Calculated properties

r2SCAN meta-GGA gives the (010) face of monoclinic Ba2YAg5S6 (space group C2/m) (outermost layer Ba2YAg5S6, subsurface Ba2YAg5S6) a tensile surface stress τ averaged over in-plane directions of 0.3 N/m. r2SCAN+SOC gives orthorhombic W3S8O (space group Cmmm) (remark: doubtful: the cell and its end members may not have kept one structure) an alloy formation enthalpy from the P6/mmm parent compounds WO3 and WS3 of 188.0 meV atom⁻¹. PET-OMat-S (machine-learned potential) predicts that tetragonal BaGa4Si3 (space group P4/mmm) has an arithmetic mean of the Voigt and Reuss shear moduli of 23.83 GPa, a Young's modulus E in the Hill approximation of 62.14 GPa, a c11 of 77.55 GPa, a c12 of 47.45 GPa, a c13 of 30.50 GPa and a c33 of 103.7 GPa. r2SCAN+rVV10 shifted to the HSE06 gap predicts that triclinic GaSe2 (space group P-1) has a zero-frequency electronic refractive index of 2.62, a high-frequency dielectric constant of 6.85, a RI at 589 nm of 2.79, an optical anisotropy Δn in the long-wavelength limit of 0.319, a birefringence value (Δn) at λ = 589 nm of 0.464 and a lowest photon energy with direct absorption coefficient α_dir ≥ 1 μm⁻¹ of 1.58 eV. r2SCAN meta-GGA gives orthorhombic CuAu3Zn2 (space group Cmmm) a R(450 nm) of 51 %, a R(550 nm) of 71 %, a R(633 nm) of 90 % and a R(650 nm) of 92 %. r2SCAN meta-GGA gives tetragonal Zn2GeSe4 (space group I-4) (remark: signs depend on the cell's orientation) an electronic EO coefficient r63^el of -4.02 pm/V, an electronic EO coefficient r41^el of -3.97 pm/V, an electronic EO coefficient r51^el of 0.71 pm/V and an electronic EO coefficient r13^el of 0.72 pm/V. r2SCAN+rVV10 predicts that 2H-WSe2 (for T = 300 K) has a lattice contribution to the thermal conductivity parallel to a of 58 W/m-K, a lattice thermal conductivity κl in the b direction of 58 W/m-K and a lattice part of the thermal conductivity along c of 2.6 W/m-K. When it is measured, the thermal conductivity is 40 W/(m K) (in the basal plane, 295 K, time-domain thermoreflectance) and the thermal conductivity is 2 W/(m K) (along c, bulk). HSEsol, of the electrons alone, at long wavelengths predicts that orthorhombic Ga3AlP4 (space group Pmn21) has an optical birefringence of 0.060 and a real part of the refractive index of 2.917. HSE06 hybrid DFT gives monoclinic Au2Co2TeO6 (space group C2/m) (+1.5% (010) biaxial strain) a magnetic moment of 0.55 μB/atom. r2SCAN meta-GGA gives tetragonal Sc3Co2Ni (space group P4/mmm) an unscreened Drude ħω_p of 4.82 eV, a smallest eigenvalue of the unscreened plasma frequency tensor of 4.53 eV, a ħω of the lowest plasmon of 13.59 eV, a solar absorptance of an opaque sample of 48 %, a visible light transmittance of a 10 nm film of 33 % and a width of the hyperbolic region of 0.00 eV. HSE06 hybrid DFT gives a neutral Sr vacancy (5-fold site) in Sr2HgP2 (space group Cmc21) (30-atom cell) a computed largest gap near EF of 1.126 eV and a computed highest occupied to lowest unoccupied eigenvalue gap of 0.000 eV. r2SCAN+rVV10 gives monoclinic KBiZnTe3 (space group P21/m) a computed direct band gap with SOC of 1.00 eV. r2SCAN meta-GGA predicts that orthorhombic SrYAgSeS2 (space group Cmcm) has an E_form of -1.79 eV atom⁻¹. r2SCAN with HSE06 band edges gives a substitutional oxygen impurity at the arsenic site in cubic IrAs3 (space group Im-3) a transition level ε(-/0) measured from the VBM of 0.00 eV and a transition level ε(-/0) measured down from the CBM of 0.75 eV. r2SCAN + SOC gives monoclinic VMnSi4 (space group C2/m) an orbital moment μL of V for b-axis magnetisation of -0.004 Bohr magnetons. r2SCAN with HSE06 band edges gives Ta2Si in contact with Si(111), with segregated Ge (remark: this method failed its lab check) an electron injection barrier of 0.52 eV and a hole injection barrier of 0.60 eV.